DFT results

With HSE12, we obtain for a (110) slab of GaFeMn2 in Fm-3m, No. 225 (d_slab = 4.1 Å) a net magnetization of 2.75 μB per atom.
With r2SCAN+rVV10, we obtain for RuNaOBr4 in C2/m, No. 12 a net magnetization of 0.00 μB per atom.
Calculations on Zn2EuP2 in P-3m1, No. 164 with BEEF-vdW yield a net magnetization of 1.40 μB per atom. When it is measured, the saturation moment per atom is 1.36 μB (trigonal CaAl2Si2-type, single crystal, 2 K, SQUID magnetisation isotherm).
Calculations on CrGa2La3O9 in P-3m1, No. 164 with r2SCAN+U yield a net magnetization of 0.00 μB per atom.
With r2SCAN+U+rVV10, we obtain for MnHgBr5 in P-1, No. 2 a net magnetization of 0.57 μB per atom.
Calculations on V4Nb4MnBa7O24 in C2, No. 5 with HSE yield a net magnetization of 0.00 μB per atom.
Calculations on AlNiCo3Fe2Si in R3m, No. 160 with r²SCAN yield a net magnetization of 1.40 μB per atom.
With r²SCAN, we obtain for La3YbCu2O8 in P4mm a net magnetization of 0.00 μB per atom.
Calculations on Al2PdIr2FeTi2 in P-4m2, No. 115 ((001) in-plane biaxial strain of +1%) with AM05 yield a net magnetization of 0.07 μB per atom.
Calculations on VPd2Au2 in I4/mmm with r²SCAN yield a net magnetization of 0.00 μB per atom.
With r²SCAN, we obtain for Ag7Ti in Fm-3m, No. 225 (remark: the magnetic order is undecided) a net magnetization of 0.00 μB per atom.
With r2SCAN+U, we obtain for PuBaTlCl6 in Cc, No. 9 a net magnetization of 0.56 μB per atom.
Calculations on RbPuSnTe3 in P21/m with r2SCAN+rVV10 yield a net magnetization of 0.83 μB per atom.
With N12, we obtain for CrAs2 (chromium diarsenide) in Pnn2, No. 34 (under 7.5 GPa) a net magnetization of 0.00 μB per atom.
With r²SCAN, we obtain for FeRh2Zn in Fm-3m a net magnetization of 1.10 μB per atom.
With r2SCAN+rVV10, we obtain for In4MnCaSe8 in R3m, No. 160 a net magnetization of 0.00 μB per atom.
With PBE+U, we obtain for NdFeO3 (neodymium ferrite) in Pnma, No. 62 (remark: in its own antiferromagnetic order; 4f moments left out) a net magnetization of 0.00 μB per atom.
With r²SCAN, we obtain for BiReO4 in Cmcm a net magnetization of 0.00 μB per atom.
Calculations on Mn5NiS8 in F-43m, No. 216 with r²SCAN yield a net magnetization of 0.64 μB per atom.
With r²SCAN, we obtain for Cr4Ti2Si3C3 in C2/c, No. 15 a net magnetization of 0.00 μB per atom.
Calculations on serrabrancaite (MnPO4·H2O) with r2SCAN+U yield a net magnetization of 0.00 μB per atom.
With r2SCAN+U+rVV10, we obtain for MnHgKBr6 in P-31c, No. 163 a net magnetization of 0.44 μB per atom.
Calculations on AgMgVO4 in Pnma with r²SCAN yield a net magnetization of 0.00 μB per atom.
Calculations on TiGeSi in C2/c, No. 15 with r²SCAN yield a net magnetization of 0.00 μB per atom.
Calculations on CrAsSe in Pca21, No. 29 (up-up-down-down antiferromagnetic order) with GGA-PBEsol yield a net magnetization of 0.00 μB per atom.
Calculations on ScNiF7 in Imma, No. 74 with r²SCAN yield a net magnetization of 0.00 μB per atom.
With GGA-PBEsol, we obtain for NiCoPt6Fe4 in P4/mmm, No. 123 a net magnetization of 1.32 μB per atom.
Calculations on Fe4Co in I4/m with r²SCAN yield a net magnetization of 2.49 μB per atom.
With r2SCAN+rVV10, we obtain for HgIn6Te4 in P-1 a net magnetization of 0.00 μB per atom.
With HSE, we obtain for MnZnSnAgSe4 in C2, No. 5 (++− spin pattern) a net magnetization of 0.17 μB per atom.
Calculations on CrInTeO6 in P321, No. 150 with r²SCAN (remark: the magnetic order is undecided) yield a net magnetization of 0.11 μB per atom.
Calculations on C6H4Cl2CuN2 in P21/c, No. 14 with r2SCAN+rVV10 yield a net magnetization of 0.00 μB per atom.